Crystal, Symmetry, System, Method, Remark, Heat of formation [eV atom⁻¹], experiment
Fe4Al3Ge, P4/mmm, -, PET-OMat-S (machine-learned potential), -, -0.3, -
B₄As₃P, P-43m, -, PBEsol, -, -0.1, -
Bi₂Se₃ (bismuth(III) selenide), P2₁/m, -, r²SCAN+rVV10, -, -0.4, "Bi2Se3 (tetradymite type, R-3m): formation enthalpy = -140 kJ/mol, or -0.29 eV/atom (273 K)"
Zr₄Sb₃, I-43d, -, r2SCAN, -, -0.8, -
ordered Sn₀.₂₅Ge₀.₃₇₅Si₀.₃₇₅, Pm, -, PET-OMAD-S (machine-learned potential), -, 0.1, -
Hf₄NiSi, P4/mcc, -, PET-OMat-S (machine-learned potential), -, -0.5, -
Ba₂Nd₇P₆, C2/m, -, r²SCAN+rVV10, -, -1.4, -
MgRhPd14, Amm2, -, r2SCAN, -, -0.1, -
Ti₅Ge₃, P6₃/mcm, -, LDA, -, -0.8, "formation enthalpy = -558.4 kJ/mol (powder, 298 K, Knudsen effusion mass spectrometry)"
HfRu₈Si₇, R3, -, r2SCAN, -, -0.6, -
K₂MoO₂(P₂O₇), C2/c, -, r2SCAN, -, -2.4, -
Ba3B2Ti3O12, P-62m, -, PBEsol, -, -3.0, -
PSCl, P3m1, -, PET-MAD-S 1.6+D3(BJ) (machine-learned potential), -, -0.3, -
Pt₆CdAl, P4/mmm, -, HSE06, doubtful: it includes the strain energy of another functional's geometry, -0.6, -
Ti2.5V1.5O7, P1, random alloy, r²SCAN+U, -, -3.0, -
Cu₂AlBSe₄, I-4, -, r2SCAN, -, -0.5, -
ordered Sc₂Mg₀.₅Zn₀.₅, P4/mmm, -, r2SCAN, -, -0.1, -
AuIn₂, Fm-3m, -, LAK, -, -0.3, formation enthalpy = -18 kcal/mol (298.15 K)
cubic Laves phase YRh₂, -, -, "BEEF-vdW, with its ensemble's spread", -, -0.7, "formation enthalpy = -196.2 kJ/mol (powder, direct synthesis calorimetry at 1473 K)"
Sc₃TiNi₂, P4/mmm, -, r2SCAN, -, -0.3, -
Zr₂Al₃Ni, R-3m, -, SevenNet-l3i5 (machine-learned potential), -, -0.6, -
Zr₂Ru₃Ga₂, C2/m, -, r2SCAN, -, -0.6, -
CuTaO₃, Pnma, -, r2SCAN, -, -2.2, -
RbScSe₂, R3m, -, HSE06, -, -1.8, -